Within r2SCAN, MoCaSr$_{2}$O$_{6}$ in #14 (at 300 K) is found to have a frequency below which heat is carried (50%) of 53 cm-1 and a frequency below which heat is carried (90%) of 222 cm-1.
GaGeS in #166 was studied in r2SCAN+rVV10, where its mean phonon frequency (Ga) equals 167 cm-1, its mean phonon frequency (Ge) equals 209 cm-1 and its mean phonon frequency (S) equals 239 cm-1.
wolframite-type ScTaO4 in P2/c was studied in HSE06, where its formation energy equals -3.34 eV per atom.
Ba7PtAu3 in Cm was studied in r2SCAN, where its mean Bader basin volume (Ba) equals 37.0 Å³, its mean Bader basin volume (Pt) equals 44.3 Å³ and its mean Bader basin volume (Au) equals 49.1 Å³.
Within r2SCAN+rVV10, ScPu2Br6 in C2/m is found to have a net magnetic moment of 1.44 μB per atom.
Sc3CrO6 in R-3 was studied in SCAN, where its lattice constant a equals 8.754 Å and its lattice constant c equals 10.199 Å. In experiments on it, a = 8.82, c = 10.22 Å.
Sn$_{2}$Zn$_{2}$SbAs$_{3}$ in #5 was studied in HSE06 with spin–orbit coupling, where its undoped carriers of each sign (300 K) equals 1.2e+14 per cm³, its undoped carriers of each sign (600 K) equals 4.1e+16 per cm³ and its undoped carriers of each sign (900 K) equals 4.6e+17 per cm³.
Ti2Ir3Zn in P4/mmm was studied in r2SCAN, where its quadrupole coupling size (Zn) equals 2.77 MHz and its highest NQR line (Zn) equals 0.830 MHz.
the interface of CdSe with ZnSe on Zn$_{0.375}$Cd$_{0.25}$Mg$_{0.375}$Se(001) was studied in HSE06 with spin–orbit coupling, where its electron barrier from the first layer into the second equals 0.748 eV, its hole barrier from the first layer into the second equals -0.00319 eV, its theoretical first layer's gap equals 1.30 eV and its theoretical second layer's gap equals 2.04 eV. When the interface of CdSe with ZnSe is measured, the conduction band offset is 0.826 eV (in size) and the valence band offset is 230 meV (in size).
VRhKS$_{3}$ in #11 was studied in r2SCAN, where its energy above hull equals 47 meV/atom, its cohesive energy equals 4.37 eV/atom and its density equals 3.90 g/cm³.
The Sn$_{\mathrm{Bi}}$ defect in tetragonal scheelite VBiO$_{4}$ (in the growth that favours it most) was studied in r2SCAN with HSE06 band edges, where its formation energy with Fermi level in mid gap equals 0.97 eV.
Within r2SCAN+U, CuAg$_{2}$F$_{6}$ in #14 is found to have a formation energy of -1.50 eV per atom.
Within r2SCAN, zincospiroffite (Zn$_{2}$Te$_{3}$O$_{8}$) is found to have a static dielectric constant of 17.0. In experiments on it, the static permittivity is 16.2 (polycrystal, microwave measurement).
Within r2SCAN+rVV10, against HSE06's band edges, the H$_{\mathrm{i}}$ defect in AlCuI$_{4}$ in #23 (remark: relaxed again to a b axis 13% shorter than its try's) is found to have a defect's deepest level, from the nearer band edge of 1.63 eV, a defect's donor level, below the conduction-band bottom of 2.42 eV, a defect's acceptor level, above the valence-band top of 1.63 eV and a formation energy of interstitial H⁺ at the valence-band top of 0.94 eV.
Within r2SCAN+rVV10, a neutral H vacancy in C8H8CdN6S2 in P21/c (site 4e at 0.28 0.02 0.84, H-rich) is found to have a formation energy of 2.55 eV.
In2AsP in I-42d was studied in r2SCAN's bands fitted to HSE06's (with spin-orbit coupling), where its band gap of the bands used, in HSE06 with spin-orbit coupling equals 1.06 eV.